With r2SCAN with HSE06 band edges, we obtain for the Mg_La defect in Ta₃LaO₉ (space group C2/m, monoclinic) (remark: further charges may be stable) a (+1/−1) CTL above the VBM of 0.77 eV and a (+1/−1) CTL below the CBM of 3.03 eV.
Calculations on OsMoTa₂ (space group Fm3̄m, cubic) (+3% equibiaxial strain in (111)) with DFT-LDA yield a DOS near EF (about ±0.2 eV) of 0.276 states/eV per atom and a mean magnitude of the group velocity on the Fermi surface of 4.521 10⁵ m/s.
Calculations on CoLa₂GeO₆ (space group R3̄, rhombohedral) with r2SCAN+U yield a minimum germanium–oxygen bond distance d_min of 1.90 angstrom, a minimum cobalt–oxygen bond distance d_min of 2.08 angstrom and a minimum lanthanum–oxygen bond distance d_min of 2.41 angstrom.
With r2SCAN meta-GGA, we obtain for C4A3$ (Ca₄Al₆O₁₂(SO₄)) (space group I4̄, tetragonal) an elastic stiffness constant C16 of -0.7 GPa.
With HSE06 hybrid DFT, we obtain for AlAg₂Lu₃ (space group P3̄m1, trigonal) a computed band gap Eg of 0.00 eV.
With r2SCAN meta-GGA, we obtain for TiGd₂O₅ (space group Pnma, orthorhombic) a net magnetization of 0.00 μ_B/atom.
Calculations on Imm2 Cu2SnTe3(010) on Fd-3m Ca2Ta2O7(110) with r2SCAN+rVV10 (remark: this method failed a lab check: work of separation) yield a work of separation of 0.31 J/m2.
Calculations on GeSbPSe glass (atomic ratio Ge:Sb:P:Se = 23:31:7:39) with r2SCAN+rVV10 (remark: a learned potential made the glass; this method failed its lab check; its conductivities tend to be low) yield a kAF (T = 100 K) of 0.160 W/(m·K), a kAF (T = 150 K) of 0.169 W/(m·K), a kAF (T = 200 K) of 0.173 W/(m·K), a kAF (T = 250 K) of 0.175 W/(m·K), a kAF (T = 400 K) of 0.177 W/(m·K) and a kAF (T = 500 K) of 0.177 W/(m·K).
With LAK, we obtain for an atomically thin sheet of CrClBr₂ (space group C2/m, monoclinic) (1L) a computed band gap Eg of 2.47 eV.
Calculations on UNa₅Te₅ (space group C2/m, monoclinic) with r2SCAN+rVV10 shifted to the HSE06 gap yield a refractive index n at 19° from [010] (λ = 589 nm) of 2.25, a refractive index at 51° from [001] at a wavelength of 589 nm of 2.61 and an index of refraction at 32° to the a-axis for a wavelength of 589 nm of 2.67.
With r2SCAN+rVV10, we obtain for PaOSeCl (space group R3m, rhombohedral) a Se-site Vzz of 6.74 ×10²¹ V/m², an EFG asymmetry (Se) of 0.00, a Cl-site Vzz of 3.35 ×10²¹ V/m², an EFG asymmetry (Cl) of 0.00, a Cl quadrupolar coupling magnitude of 6.62 MHz and a maximum chlorine nuclear quadrupole resonance (NQR) frequency of 3.31 MHz.
Calculations on Ti2PtS4Se2 (space group P3m1) with rVV10 yield a DOS near EF (about ±0.2 eV) of 0.254 states/eV per atom.
With r2SCAN meta-GGA, we obtain for a Pb₃MgLi₅(112̄2) slab (space group P6₃/mcm, hexagonal) a surface energy of 0.52 J/m2.
Calculations on interstitial N next to interstitial N in wurtzite AlN (space group P63mc) with HSE06 hybrid DFT (remark: the host may rearrange around N_i–N_i(-4); N_i–N_i(-4) may not be converged) yield a pairing energy for Fermi energy at the conduction band edge (energy cost of separating the pair) of -1.38 eV.
With HSE06+SOC, we obtain for valence-band holes in YAs₃O₉ (space group Cc, monoclinic) (remark: The holes are so heavy that they may hop rather than move in bands, which the calculation assumes) a thermopower at 300 K for a doping level of 1e+18 cm⁻³ of 712 μV/K, a thermopower at 300 K for a doping level of 1e+19 cm⁻³ of 514 μV/K, a thermopower at 300 K for a doping level of 1e+20 cm⁻³ of 316 μV/K and a thermopower at 300 K for a doping level of 1e+21 cm⁻³ of 122 μV/K.
With r2SCAN+rVV10, we obtain for C12H14CaN8 (space group P21/c) a hole eff. mass (3° from c) of 3.9 m_e, an effective hole mass parallel to b of 6.2 m_e and a hole effective mass at 3° from the a* axis of 34 m_e.
Calculations on ZnAg₃Mg₄ (space group R3̄m, rhombohedral) with r2SCAN meta-GGA yield an average Bader volume per Mg atom of 6.3 Å^3, an average Bader volume per Ag atom of 30.1 Å^3 and an average Bader volume per Zn atom of 27.3 Å^3.
With r2SCAN meta-GGA, we obtain for LaPdGe (space group I41md) a shear modulus G of 28.3 GPa, an E of 77.3 GPa, a Poisson's ratio of 0.36, a D_calc of 7.60 g cm⁻³, a bulk modulus −V(∂P/∂V) of 93.6 GPa and a universal anisotropy factor AU of 0.21.
With r2SCAN meta-GGA, we obtain for ZGP (ZnGeP₂) (space group P4̄m2, tetragonal) (+1% equibiaxial strain in (001)) an ε⊥ (normal to the (001) plane) of -0.895 %.
With HSE06 hybrid DFT, we obtain for In₄AuAgYb₂ (space group Amm2, orthorhombic) ([010] axis strained uniaxially by -3%) a computed band gap Eg of 0.00 eV.
With r2SCAN+SOC, we obtain for Sn2Sb2Te4S (space group P-3m1) (remark: The undoped crystal's own electrons and holes change the coefficient by 10 μV/K or more up to 10¹⁸ per cm³ at 300 K, up to 10¹⁹ at 600 K and up to 10²⁰ at 900 K, and the second set's often at heavier doping and lower temperature too. Those values hang on the gap, and on giving electrons and holes the same relaxation time. r2SCAN usually makes a gap too narrow. HSE06 gives these bands a gap of 0.11 eV) a Sc (undoped, 600 K) of 204 μV/K.
Calculations on CaSr₂SbO₆ (space group C2/m, monoclinic) with r2SCAN meta-GGA yield an absolute value of the spin moment μS at the O site (SOC included) of 0.16 μB and a net spin moment with SOC of 1.00 μB per formula unit.
Calculations on the V_O defect in Bi₆SeO₁₂ (space group R3̄, rhombohedral) (18f position, fractional coordinates 0.04, 0.16, 0.89, with the compound's decomposition products as reservoirs) with r2SCAN with HSE06 band edges (remark: further charges may be stable) yield a defect formation energy at the valence band maximum (q = +2) of -2.22 eV, a defect formation energy at the valence band maximum (q = +1) of -0.51 eV and a defect formation energy at the valence band maximum (q = 0) of 0.11 eV.
Calculations on CrIr3 (space group Pm-3m) with r2SCAN meta-GGA yield a Cr 3d partial density of states at the Fermi level per eV per Cr atom of 0.67 and an Ir 5d partial density of states at the Fermi level per eV per Ir atom of 0.64.
With r2SCAN+rVV10 with HSE06 band edges, we obtain for the Hᵢ defect in diindium tritelluride (In₂Te₃) (space group I4₁md, tetragonal) (defect formation energy minimized over growth conditions) a defect formation energy at the valence band maximum (q = +1) of 0.71 eV and a defect formation energy at the valence band maximum (q = -1) of 2.79 eV.
Calculations on Cu₆Y₂Sr₂Ba₂O₁₃ (space group Fmm2, orthorhombic) with r2SCAN meta-GGA yield a vibrational free energy at 50 K of 50 meV atom⁻¹, a vibrational free energy at 100 K of 48 meV atom⁻¹, a vibrational free energy at 200 K of 35 meV atom⁻¹, a vibrational free energy at 298 K of 13 meV atom⁻¹, a vibrational free energy at 600 K of -93 meV atom⁻¹ and a vibrational free energy at 1000 K of -292 meV atom⁻¹.
Experiment gives InVO4 (Cmcm) a = 5.733, b = 8.501, c = 6.559 Å (powder XRD, on the paper's own axes). With vdW-DF2, we obtain for CrVO4-type indium orthovanadate a cell parameter a of 5.881 angstrom, a lattice constant b of 8.762 angstrom and a lattice parameter c of 6.825 angstrom.
With r2SCAN meta-GGA, we obtain for InAl4NAs4 (space group Imm2) a ΔEf of -0.53 eV atom⁻¹.
Calculations on Au₂BaF₁₂ (space group P1, triclinic) with r2SCAN+rVV10 yield a hole effective mass mh* at 19° from [010] of 5.4 m_e, a hole mass 5° off [111] of 7.6 m_e and an effective mass of holes at 19° to the a-axis of 29 m_e.
With r2SCAN meta-GGA, we obtain for Ag₂Y₅Si₂ (space group Cmce, orthorhombic) an Ag-site Vzz of -8.18 ×10²¹ V/m², an EFG asymmetry (Ag) of 0.16, a Si-site Vzz of 2.58 ×10²¹ V/m² and an EFG asymmetry (Si) of 0.49.
Calculations on In₅Ru₂La₄ (space group P2/m, monoclinic) with r2SCAN meta-GGA yield an absorption cross section per unit volume of a small sphere in water from 400 to 700 nm of 19 μm²/μm³ and an absorption cross section per unit volume of a small sphere in water from 700 to 1350 nm of 4.8 μm²/μm³.
With r2SCAN+SOC, we obtain for Eu₄SeTe₃ (space group R3̄m, rhombohedral) (remark: doubtful: the average over energy may be far from the value at the Fermi level itself, and can even change the other way) a DOS near EF (about ±0.2 eV) of 1.474 states/eV per atom.